Simulation summary

formula & symmetry & system & method & remark & result & experiment \\
\hline
tetragonal LaPaSe$_4$ & P4/mmm, No. 123 & - & r2SCAN+rVV10 & - & ΔE$_{hull}$ 56 meV/atom; atomisation energy per atom 5.47 eV atom⁻¹; density ρ 6.93 g/cm^3; formation enthalpy with spin-orbit coupling -1.827 eV atom⁻¹ & - \\
tetragonal Mg$_5$Au$_4$Sn & P4/mmm, No. 123 & - & r2SCAN & - & hyperbolic spectral bandwidth Δ(ħω) 0.00 eV; average interband ε₂ between 800 and 2500 nm 49 & - \\
orthorhombic antiperovskite Ca$_3$SiO & Pnma, No. 62 & O vacancy defect & r2SCAN with HSE06 band edges & further charges may be stable & no. of unpaired e⁻ (charge +1) 1; no. of unpaired e⁻ (charge 0) 0.00 & - \\
triclinic C$_7$H$_3$ClN$_2$O$_2$ & P$\bar{1}$, No. 2 & -1.6% uniaxial strain along [010] & HSE06+D3 & - & volume 12.6 Å^3/atom & unstrained C7H3ClN2O2 (P-1): volume 12.91 Å³/atom (294 K, diffraction) \\
film of P2$_1$/c lanthanum oxyorthosilicate (010) on R$\bar{3}$m yttrium oxyfluoride (0001) & - & - & r2SCAN+rVV10 & - & work of separation W$_{sep}$ 0.719 J m-2; closest atomic contact across the interface 2.22 angstrom; dipole-induced potential shift at the interface -0.190 eV & - \\
CeY4N5 & I4/m & - & r2SCAN & - & rms vibrational amplitude of cerium along a single axis at T = 0 K 0.030 angstrom; rms vibrational amplitude of yttrium along a single axis at T = 0 K 0.034 angstrom; rms vibrational amplitude of nitrogen along a single axis at T = 0 K 0.058 angstrom & - \\
ZrTiCSe & P-3m1 & - & r2SCAN & - & plasma frequency 2.57 eV; root-mean-square Fermi velocity 4.65 ×10⁵ m/s; resistivity–mean free path product (ρλ) 37.3 ×10⁻¹⁶ Ω m²; minimum unscreened plasma frequency 2.00 eV; largest intraband plasma frequency 2.81 eV; resistivity–mean free path product along the best axis 31.1 ×10⁻¹⁶ Ω m² & - \\
orthorhombic SrIrIn$_6$ & Pmma, No. 51 & neutral Ir vacancy defect, 32-atom cell & r2SCAN & - & average outward relaxation of the first-neighbor shell around the defect -0.070 angstrom; maximum atomic displacement in the host lattice 0.284 angstrom & - \\
CaPtAl4 & Cmcm & - & r2SCAN & - & ħω_p (intraband, unscreened) 5.18 eV; lowest principal unscreened plasma frequency 3.61 eV; lowest plasmon energy ħω_pl 15.29 eV; plasmonic FOM (−Re ε/Im ε) at 633 nm 0.24; total solar absorptance of an opaque surface 35 %; luminous transmittance T$_{lum}$ for a 10 nm thin film 23 % & - \\
triclinic diantimony trisulfide (Sb$_2$S$_3$) & P$\bar{1}$, No. 2 & p-type carriers & HSE06+SOC & - & Seebeck coefficient (1e+18 cm⁻³ doping, 900 K) 705 μV K⁻¹; Seebeck coefficient (1e+19 cm⁻³ doping, 900 K) 507 μV K⁻¹; Seebeck coefficient (1e+20 cm⁻³ doping, 900 K) 310 μV K⁻¹; Seebeck coefficient (1e+21 cm⁻³ doping, 900 K) 133 μV K⁻¹ & - \\
cubic TiRhZnAl & F$\bar{4}$3m, No. 216 & - & r2SCAN & - & mean Bader basin volume V$_{Bader}$ of Ti 9.9 Å³; mean Bader basin volume V$_{Bader}$ of Rh 24.1 Å³; mean Bader basin volume V$_{Bader}$ of Zn 15.1 Å³; mean Bader basin volume V$_{Bader}$ of Al 7.9 Å³ & - \\
PdAgZn2 & P4/mmm & - & r2SCAN & - & volume 14.8 Å^3/atom & - \\
C19H13N & P-1 & - & r2SCAN+rVV10 & - & E(VB) − E(VB−1) 0.00 eV & - \\
Fd$\bar{3}$m LaPt$_2$(110)/R$\bar{3}$c lanthanum aluminate (10$\bar{1}$4) contact & - & - & r2SCAN+rVV10 with HSE06 band edges & this method failed a lab check: a barrier's change between two metals on one substrate & n-type barrier height 2.39 eV; p-type barrier height 2.86 eV & - \\
Sn$_{0.65}$In$_{0.29}$W$_{0.06}$O$_{1.92}$ glass & - & - & r2SCAN+rVV10 & a learned potential made the glass; this method failed its lab check; its conductivities tend to be low & AF thermal conductivity at 100 K 0.429 W/mK; AF thermal conductivity at 150 K 0.569 W/mK; AF thermal conductivity at 200 K 0.666 W/mK; AF thermal conductivity at 250 K 0.734 W/mK; AF thermal conductivity at 400 K 0.842 W/mK; AF thermal conductivity at 500 K 0.875 W/mK & - \\
monoclinic Rb$_2$TcI$_4$Br$_2$ & C2/m, No. 12 & - & r2SCAN+rVV10 & - & AFM ordering temperature (T$_N$) 13 K; molecular-field ordering temperature 25 K; asymptotic Curie temperature -60 K; spin-wave bandwidth 7.3 meV; maximum magnon velocity 6.3 km/s & - \\
cubic TiV$_3$CN$_3$ & Pm$\bar{3}$m, No. 221 & - & PBEsol & - & lowest ω$_{opt}$(Γ) (< 0 if imaginary) 189.1 cm^-1 & - \\
cubic gallium(III) fluoride (GaF$_3$) & Fd$\bar{3}$m, No. 227 & - & r2SCAN & - & bulk modulus 70 GPa & GaF3 (R-3c): bulk modulus 28 GPa (powder, angle-dispersive X-ray diffraction up to 10 GPa) \\
Y5SnS5 & C2/m & - & r2SCAN+rVV10 & - & shear modulus 45.5 GPa; elastic modulus 112 GPa; ν 0.23; density ρ 4.42 g/cm^3; bulk modulus under hydrostatic loading 69.2 GPa; Ranganathan–Ostoja-Starzewski anisotropy index 0.82 & - \\
TiPd2Sn & P4/mmm & - & PBEsol & - & elastic-constant Debye temperature T$_D$ 260.0 K & TiPd2Sn (I4/mmm): Debye temperature 237 K (polycrystal, calorimetric, low-temperature specific heat) \\
monoclinic Yb$_2$IrGe$_2$ & C2/m, No. 12 & - & r2SCAN & - & D(E$_F$) with spin-orbit interaction 2.50 per eV per atom & - \\
tetragonal CeCoGe$_3$ & I4mm, No. 107 & -0.5% uniaxial strain along [100] & HSE06 & - & calculated E$_{gap}$ 0.00 eV & unstrained CeCoGe3 (BaNiSn3 type, I4mm): band gap 0 eV (a metal, no gap) \\
film of P$\bar{4}$m2 AlGaAs$_2$(112) [zincblende (110)] on Fd$\bar{3}$m silicon(110), fit 3 & - & - & r2SCAN+rVV10 & - & work of separation W$_{sep}$ 2.58 J m-2; closest atomic contact across the interface 2.37 angstrom; dipole-induced potential shift at the interface -0.350 eV & - \\
Cs3Sc3NpS8 & R-3m & - & HSE06 & - & calculated E$_{gap}$ 2.81 eV & - \\
IrGe/3C-SiC(110) interface & - & - & r2SCAN & - & interface energy E$_{int}$ 1.83 J m-2 & - \\
monoclinic NaLa$_2$TaO$_6$ & P2$_1$/c, No. 14 & - & HSE06 & - & calculated lowest direct bandgap 5.86 eV; calculated E$_g$ (with SOC) 5.69 eV; calculated direct gap E$_g$,dir with spin-orbit coupling included 5.83 eV & - \\
tetragonal LaZnSi & I$\bar{4}$m2, No. 119 & neutral Zn vacancy defect, 30-atom cell, from the pure elements & HSE06 & doubtful: it includes the strain energy of another functional's geometry & energy of formation 1.42 eV & - \\
tetragonal lead(II) titanate & - & - & r2SCAN & no self-trapped carrier was found & energy gain upon hole self-trapping 0.00 eV & - \\
trigonal AgCu$_2$Se$_2$ & P$\bar{3}$m1, No. 164 & - & r2SCAN+rVV10 & - & 4d-projected local density of states at the Fermi level per eV per silver atom 0.16; 3d-projected local density of states at the Fermi level per eV per copper atom 0.38; 4p-projected local density of states at the Fermi level per eV per selenium atom 0.71 & - \\
Mn11Fe(PO4)12 & Pm & - & HSE06 & - & max abs(m) in Fe atomic spheres 4.01 μ_B; max abs(m) in Mn atomic spheres 3.29 μ_B & - \\
chalcopyrite silver aluminum ditelluride & - & conduction electrons & HSE06+SOC & - & maximum S²σ/τ at room temperature for abs(S) ≥ 100 μV/K 1.5 ×10¹⁰ W/(m K² s); maximum S²σ/τ at 600 K for abs(S) ≥ 100 μV/K 4.0 ×10¹⁰ W/(m K² s) & - \\
orthorhombic Au$_3$Sn$_4$As & Cmmm, No. 65 & - & r2SCAN & - & plasma frequency 6.46 eV; root-mean-square Fermi velocity 9.48 ×10⁵ m/s; resistivity–mean free path product (ρλ) 11.9 ×10⁻¹⁶ Ω m²; minimum unscreened plasma frequency 6.10 eV; largest intraband plasma frequency 6.65 eV; resistivity–mean free path product along the best axis 11.0 ×10⁻¹⁶ Ω m² & - \\